According to PBEsol, VBaCl6 (space group R-3) (parallel spin alignment) has a volume of 23 Å³/atom. According to r²SCAN, Ir2RhW (space group Ama2) has a volume of 14 Å³/atom. According to r2SCAN+U, LiCuMnSnO4 (space group I-4) has a volume of 13 Å³/atom. At the PBEsol level, Zn3HgS3Te (space group R3m) (under uniaxial strain of -0.8% in the [1-100] direction) shows a volume of 22 Å³/atom. At the r²SCAN level, CaBiTaO5 (space group Pbca) shows a volume of 14 Å³/atom. At the PET-MAD-S 1.6 (machine-learned potential) level, Au6SnBi (space group Pmm2) (remark: doubtful: it relaxed to a cell whose proportions differ from the given one's by over 8%) shows a volume of 21 Å³/atom. According to PBEsol, Mo4Ta2C3 (space group C2/m) (C2/m ordered phase, 50% dissimilar pairs) has a volume of 13 Å³/atom. According to PBEsol, SnZnAg2S4 (space group C2) has a volume of 22 Å³/atom. According to r²SCAN, In3Al2AsSb4 (space group R3m) (at 1 GPa) has a volume of 31 Å³/atom. At the PBEsol level, chalcopyrite InCuSe2 (space group I-42d) (at a pressure of 2 GPa) shows a volume of 23 Å³/atom. When InCuSe2 (I-42d) at ambient pressure is measured, the volume is 24.26 Å³/atom (diffraction). According to r2SCAN+U+rVV10, CrCuF8 (space group Cmcm) has a volume of 13 Å³/atom. According to r²SCAN, V2SiC (space group P6_3/mmc) has a volume of 11 Å³/atom. At the r2SCANh level, dolomite-type BaTiB2O6 shows a volume of 12 Å³/atom. In experiments on it, the volume is 11.92 Å³/atom (diffraction). At the MACE-MPA-0 (machine-learned potential) level, cubic PbTiO3 (space group Pm-3m) shows a volume of 13 Å³/atom. In the lab, PbTiO3 (P4mm) shows a volume of 12.66 Å³/atom (90 K, diffraction). According to r²SCAN, Ti4La2O11 (space group C2/c) has a volume of 13 Å³/atom. At the r2SCAN+rVV10 level, orthorhombic NH3BH3 shows a volume of 8 Å³/atom. Experimentally, it has a volume of 8.22 Å³/atom (200 K, diffraction). At the PET-OMat-S+D3(BJ) (machine-learned potential) level, NiZrHfS4 (space group Cm) shows a volume of 18 Å³/atom. According to r²SCAN, Sc3GeTe2 (space group Fddd) has a volume of 24 Å³/atom. At the MACE-MPA-0 (machine-learned potential) level, CdInAsS (space group R3m) (-1.5% uniaxial strain along [0001]) shows a volume of 28 Å³/atom. At the LDA level, CrO (space group P4_2/mmc) (biaxial ε∥ = -2.4%, (001) plane) shows a volume of 10 Å³/atom. At the r²SCAN level, Ni3Sb2Se2 (space group C2/m) shows a volume of 18 Å³/atom. According to r²SCAN, SrGa12O19 (space group P63/mmc) has a volume of 10 Å³/atom. According to r²SCAN, CsEuC2O6 (space group C2/c) has a volume of 15 Å³/atom. At the RPBE level, hexagonal FeGe (space group P6/mmm) shows a volume of 15 Å³/atom. As measured, FeGe (P213) has a volume of 12.89 Å³/atom (diffraction). At the r2SCAN+U+rVV10 level, CrBa2RbCl8 (space group P-1) shows a volume of 28 Å³/atom. At the r2SCAN+D3(BJ) level, As4O2SeS3 (space group P1) shows a volume of 21 Å³/atom. According to r²SCAN, Ga3Pd4MgY2 (space group P-4m2) has a volume of 19 Å³/atom. According to PBEsol, MoWTaHf (space group Pm) has a volume of 17 Å³/atom. At the r²SCAN level, Au3LaCa2 (space group P4/mmm) shows a volume of 25 Å³/atom. According to r2SCAN+rVV10, CuNiPdY3Si3 (space group P-6) (biaxial ε∥ = -2.4%, (0001) plane) has a volume of 17 Å³/atom. At the r2SCAN+rVV10 level, HoSmBr3 (space group C2/m) shows a volume of 30 Å³/atom. At the r²SCAN level, CoRuTa (space group P6_3/mmc) (under uniaxial strain of -1.5% in the [0001] direction) shows a volume of 13 Å³/atom.